We ran r2SCAN+DMFT at 600 K with a fixed double counting on Mn₂Al₉ (Cmcm) and found that its magnetic-ion character at the poorer band edge in DMFT, set to 0 if gapless or if a wide band determines the gap is 0.00 %.
We ran r2SCAN+U+rVV10 on Tl₂BaMoCl₈ (P2/m) and found that its energy above hull (E_hull) is 113 meV atom⁻¹, its calculated density is 4.28 g/cm³ and its ΔE_f with SOC is -1.492 eV/atom.
We ran r2SCAN+rVV10 on ScAlSe₃ (Pnma) and found that its elastic constant C11 is 49.0 GPa, its elastic constant C12 is 19.5 GPa, its elastic constant C13 is 29.6 GPa, its elastic constant C22 is 99.5 GPa, its elastic constant C23 is 13.1 GPa and its elastic constant C33 is 50.0 GPa.
When a S antisite on the Bi site in tetradymite (Bi₂Te₂S) (R3̄m) is calculated with r2SCAN+rVV10 with HSE06 band edges (remark: further charges may be stable), the zero-phonon energy for hole capture at a centre of charge -1 is 0.41 eV, the lattice relaxation energy for hole capture by the -1 charge state is 0.23 eV, the avg. phonon energy (h⁺ capture at q = -1) is 15 meV, the lower-bound Huang-Rhys factor for capture of a hole by the defect with charge -1 is 15.4 and the classical hole capture barrier from the configuration coordinate diagram (initial charge -1) is 0.04 eV.
When Li₂ZnSnS₃Se (P1) is calculated with AM05, the volume per atom is 22.4 Å³/atom.
We ran r2SCAN0 on fluorite-type SrCl₂ (Fm3̄m) and found that its volume per atom is 28.3 Å³/atom. Experimentally, it has a volume of 28.23 Å³/atom (diffraction).
We ran rev-vdW-DF2 on TaV₂N₃ (P31m) and found that its DOS near E_F (about ±0.4 eV) is 0.555 states/eV per atom.
We ran r2SCAN with HSE06 band edges on a native Sr interstitial in SrAl₂S₄ (Fddd) (remark: further charges may be stable) and found that its zero-phonon energy for hole capture at a centre of charge +1 is 3.58 eV, its lattice relaxation energy for hole capture by the +1 charge state is 0.34 eV, its avg. phonon energy (h⁺ capture at q = +1) is 34 meV, its lower-bound Huang-Rhys factor for capture of a hole by the defect with charge +1 is 9.9, its classical hole capture barrier from the configuration coordinate diagram (initial charge +1) is 7.71 eV and its peak emission energy E_em for hole capture at charge +1 (if radiative) is 3.24 eV.
When A15 Nb₃Ge is calculated with optB86b-vdW, the a is 5.131 Å. In experiments on Nb3Ge (Pm-3n), a = 5.179 Å (A15, nominal composition, annealed at 1350 C, sample contains Nb5Ge3, X-ray diffraction).
When CuPdO3 (P-1) is calculated with DFT (r2SCAN), the volume per atom is 10.5 Å³/atom.
When Mg₂YSi₂ (P4/mmm) (biaxial ε_∥ = +0.8%, (001) plane) is calculated with DFT (r2SCAN), the lattice strain Δd/d_0 of the (001) planes is -0.228 %.
We ran DFT (r2SCAN) on MgRu₂Sn (P4/mmm) and found that its volume per atom is 15.6 Å³/atom.
When La2YScTe4 (P2/m) is calculated with r2SCAN+rVV10, the electric field gradient (EFG) V_zz at yttrium nuclei is 0.18 ×10²¹ V/m², the asymmetry parameter η of the Y EFG tensor is 0.64, the electric field gradient (EFG) V_zz at scandium nuclei is -0.20 ×10²¹ V/m², the asymmetry parameter η of the Sc EFG tensor is 0.12, the Sc quadrupolar coupling constant C_Q (absolute value) is 1.05 MHz and the frequency of the uppermost Sc NQR line is 0.226 MHz.
We ran EAM (force field) on L12 TiPt₃ (ε_[111] = +2%, uniaxial) and found that its volume per atom is 15.6 Å³/atom. Measurements on unstrained TiPt3 (Pm-3m) find a volume of 14.80 Å³/atom (diffraction).
We ran r2SCAN+rVV10 on the (011̄2) face of Ba₃YScS₆ (R3̄c) (terminated by half a plane of BaY, with S beneath, from the bulk band edges) and found that its surface electron affinity is 1.36 eV.
When ScAuTe₂ (R3̄m) is calculated with DFT (PBEsol), the min. optical phonon freq. at Γ (imag. as negative) is 43.53 cm⁻¹.
When ZrNi4Au (F-43m) is calculated with DFT (r2SCAN), the average volume of zirconium atoms by Bader partitioning is 12.4 Å³, the average volume of nickel atoms by Bader partitioning is 11.7 Å³ and the average volume of gold atoms by Bader partitioning is 18.8 Å³.
We ran DFT (r2SCAN) on FeCoY glass (atomic ratio Fe:Co:Y = 43:37:20) (remark: a learned potential made the glass) and found that its mass density (ρ) is 6.918 g/cm³, its bond length averaged over all bonds is 2.757 Å and its E_form is 0.0378 eV/atom.
When CaVO₃ (C2/m) is calculated with DFT (r2SCAN), the nearest-neighbour bond length d(V–O) is 1.91 Å and the nearest-neighbour bond length d(Ca–O) is 2.34 Å.
We ran r2SCAN+U on ZnVP₂O₇ (P1̄) and found that its per-atom electron population of the occupied Zn(3d) states is 10, its DOS-weighted average of E − E_VBM over occupied Zn 3d states is -6.90 eV, its per-atom electron population of the occupied V(3d) states is 3.4, its DOS-weighted average of E − E_VBM over occupied V 3d states is -0.72 eV, its per-atom electron population of the occupied P(3p) states is 1.0 and its DOS-weighted average of E − E_VBM over occupied P 3p states is -8.04 eV.
When Y₆CrO₁₂ (R3̄) is calculated with DFT (r2SCAN), the average volume of yttrium atoms by Bader partitioning is 12.4 Å³, the average volume of chromium atoms by Bader partitioning is 6.2 Å³ and the average volume of oxygen atoms by Bader partitioning is 14.1 Å³.
We ran r2SCAN + SOC on conduction electrons in Cs₂NaAl₃F₁₂ (R3̄m) and found that its S at carrier concentration 1e+18 cm⁻³ and T = 600 K is -493 μV K⁻¹, its S at carrier concentration 1e+19 cm⁻³ and T = 600 K is -297 μV K⁻¹ and its S at carrier concentration 1e+20 cm⁻³ and T = 600 K is -123 μV K⁻¹.
We ran hybrid DFT (HSE06) on Sr₁₃Si₁₄O (C2/m) and found that its theoretical electronic band gap is 0.00 eV.
When Na₂TiCl₆ (R3̄) is calculated with r2SCAN+rVV10, the electron effective mass in the ab plane is 7.3 m₀ and the electron effective mass along c is 15 m₀.
We ran hybrid DFT (HSE06) on C₈H₁₇NO₂ (P2₁) and found that its theoretical electronic band gap is 6.72 eV.
We ran DFT-LDA on the (100) face of HfMoN (P4/nmm) (9.5 Å slab) and found that its DOS near E_F (about ±0.2 eV) is 0.628 states/eV per atom.
We ran r2SCAN + SOC on CoZn₆ (Fm3̄m) and found that its orbital contribution to the Co magnetic moment with spins oriented along the a axis is 0.047 μB.
When BaZn₂F₆ (C2/m) is calculated with DFT (r2SCAN), the Zn quadrupolar coupling constant C_Q (absolute value) is 11.7 MHz and the frequency of the uppermost Zn NQR line is 3.24 MHz.
When an Ag monovacancy in Ag₂MgSnS₄ (P4̄2m) (in the growth regime where the defect forms most readily) is calculated with r2SCAN with HSE06 band edges (remark: further charges may be stable), the defect formation energy at the valence band maximum (q = +1) is 1.37 eV and the defect formation energy at the valence band maximum (q = -1) is 1.49 eV.
We ran DFT (r2SCAN) on MoO₃ (Ama2) and found that its volume per atom is 15.8 Å³/atom. Experiment gives MoO3 (Pnma) a volume of 12.69 Å³/atom (diffraction).
We ran DFT (PBEsol) on the (112̄0) face of GaSnO₃ (P3̄1m) and found that its surface energy per unit area is 0.89 J m-2.
When the (110) face of Lu₃SnC (Pm3̄m) is calculated with r2SCAN+rVV10, the surface energy per unit area is 1.71 J m-2.